r2SCAN run on BaMn2Bi2 [I4/mmm] finished: largest atomic magnetic moment = 4.28 μB, saturation magnetisation μ_0M_s = 0.00 T, lowest energy among non-FM spin configurations, referenced to FM = -256 meV per magnetic atom; vs measured: ordered moment = 3.83 μB (ThCr2Si2-type, single crystal, for Mn, 4 K, single-crystal neutron diffraction)
r2SCAN run on ScZr [P6̄m2] finished: largest atomic magnetic moment = 0.14 μB, saturation magnetisation μ_0M_s = 0.07 T, absolute spin polarisation at the Fermi level = 3 %, lowest energy among non-FM spin configurations, referenced to FM = 4 meV per magnetic atom
r2SCAN run on Ta₂NiBe₃ [P6₃/mmc] finished: largest atomic magnetic moment = 0.41 μB, saturation magnetisation μ_0M_s = 0.26 T, absolute spin polarisation at the Fermi level = 7 %, lowest energy among non-FM spin configurations, referenced to FM = 8.9 meV per magnetic atom
r2SCAN run on CaNi₂ [P6₃/mmc] finished: largest atomic magnetic moment = 0.24 μB, saturation magnetisation μ_0M_s = 0.07 T, absolute spin polarisation at the Fermi level = 27 %, lowest energy among non-FM spin configurations, referenced to FM = 1 meV per magnetic atom
r2SCAN+U+rVV10 run on Ni(OH)₃ [P1] finished: largest atomic magnetic moment = 1.62 μB, saturation magnetisation μ_0M_s = 0.25 T, lowest energy among non-FM spin configurations, referenced to FM = 16 meV per magnetic atom
PBE run on Pu₂MgB₂ [P3̄m1] finished: largest atomic magnetic moment = 4.85 μB, saturation magnetisation μ_0M_s = 0.00 T, absolute spin polarisation at the Fermi level = 0.0 %, lowest energy among non-FM spin configurations, referenced to FM = -165 meV per magnetic atom
r2SCAN+rVV10 run on FeCl₃ [R3̄c] finished: largest atomic magnetic moment = 3.87 μB, saturation magnetisation μ_0M_s = 0.00 T, lowest energy among non-FM spin configurations, referenced to FM = -181 meV per magnetic atom; vs measured: FeCl3 (R-3): ordered moment = 4.3 μB (for Fe, at 4.2 K, by neutron diffraction)
r2SCAN run on Mn₃Co₃BP₂ [P6̄2m] finished: largest atomic magnetic moment = 3.07 μB, saturation magnetisation μ_0M_s = 1.43 T, absolute spin polarisation at the Fermi level = 56 %, lowest energy among non-FM spin configurations, referenced to FM = 62 meV per magnetic atom
r2SCAN run on RbFeHfF₇ [Amm2] finished: largest atomic magnetic moment = 3.47 μB, saturation magnetisation μ_0M_s = 0.00 T
r2SCAN+rVV10 run on K2Mn2OSe2 [I4/mmm] finished: largest atomic magnetic moment = 4.04 μB, saturation magnetisation μ_0M_s = 0.00 T, lowest energy among non-FM spin configurations, referenced to FM = -103 meV per magnetic atom
r2SCAN run on Ba₇MnHgGe [P4/nmm] finished: largest atomic magnetic moment = 3.94 μB, saturation magnetisation μ_0M_s = 0.01 T, absolute spin polarisation at the Fermi level = 22 %, lowest energy among non-FM spin configurations, referenced to FM = -142 meV per magnetic atom
PBE run on Na₃CrO₄ [Pmn2₁] finished: largest atomic magnetic moment = 0.73 μB, saturation magnetisation μ_0M_s = 0.10 T, absolute spin polarisation at the Fermi level = 100 %, lowest energy among non-FM spin configurations, referenced to FM = 6 meV per magnetic atom
r2SCAN+U run on BaNi(TeO₃)₂ [P3̄] finished: largest atomic magnetic moment = 1.73 μB, saturation magnetisation μ_0M_s = 0.00 T, lowest energy among non-FM spin configurations, referenced to FM = -1 meV per magnetic atom
r2SCAN run on CaCr₂Te₄ [Imma] finished: largest atomic magnetic moment = 3.27 μB, saturation magnetisation μ_0M_s = 0.35 T, absolute spin polarisation at the Fermi level = 99 %, lowest energy among non-FM spin configurations, referenced to FM = 35.9 meV per magnetic atom
PBE run on CuCr₂S₄ [Cm] finished: largest atomic magnetic moment = 2.65 μB, saturation magnetisation μ_0M_s = 0.51 T, absolute spin polarisation at the Fermi level = 100 %, lowest energy among non-FM spin configurations, referenced to FM = 31 meV per magnetic atom; vs measured: CuCr2S4 (spinel, Fd-3m): saturation moment per atom = 0.654 μB (4 K)
r2SCAN+rVV10 run on Eu₄BrCl₆F [Pmn2₁] finished: largest atomic magnetic moment = 6.82 μB, saturation magnetisation μ_0M_s = 1.16 T, lowest energy among non-FM spin configurations, referenced to FM = 2 meV per magnetic atom